Computed values

* ZrCuSiAs-type LaMnAsO: r2SCAN meta-GGA incompressibility 73 GPa
* Pt4Au (space group R-3m): r2SCAN meta-GGA total DOS at the Fermi energy calculated with SOC 1.25 per eV per atom
* Hf₄GaC₂P (space group P-6m2): r2SCAN meta-GGA heat of formation -1.03 eV atom⁻¹
* Ba₂CdNpO₆ (space group P2₁/c): r²SCAN+U modulus of the Np atomic spin moment with SO coupling 0.98 Bohr magnetons
* Ca(H₂SO₄)₂(HSO₄)₂ (space group P-1): r²SCAN+rVV10 CBM effective mass 0.57 m0
* L10-ordered MnGa, (100) facet, top layer half a layer of Mn, then Ga: r2SCAN meta-GGA workfunction 3.99 eV
* NbW₃Mo₆ (space group P2₁/m), (010) facet, 6.7 Å film: HSE06 hybrid DFT electronic DOS in a window of about ±0.2 eV centered on the Fermi energy 0.690 states/eV per atom
* C₆H₅K₂NaO₇ (space group P-1), H vacancy, site 2i at 0.28 0.7 0.89, in equilibrium with the phases into which the crystal would decompose: r²SCAN+rVV10 with HSE06 band edges (remark: further charges may be stable) defect formation energy of the +1 charge state for EF at the valence band edge -1.08 eV, defect formation energy of the 0 charge state for EF at the valence band edge 1.57 eV, defect formation energy of the -1 charge state for EF at the valence band edge 4.99 eV
* YAlO₂S (space group P4mm), neutral S vacancy, 40-atom cell: HSE06 hybrid DFT calculated width of the largest electronic gap close to EF 2.539 eV, calculated occupied-unoccupied gap 2.539 eV
* Mg₂Si (space group P4/nmm): r2SCAN meta-GGA calculated bandgap energy 0.00 eV [experimental value: Mg2Si (Fm-3m): band gap = 0.77 eV (extrapolated to 0 K)]
* Ca₂Cu₄ZnGa₃ (space group P-4m2), neutral Ga vacancy (5-fold site), 30-atom cell: HSE06 hybrid DFT electronic DOS in a window of about ±0.4 eV centered on the Fermi energy 0.385 states/eV per atom
* Co₂AuS₄ (space group Fd-3m): r2SCAN meta-GGA interband ε2 at 3 eV 10, interband ε2 at 5 eV 4.1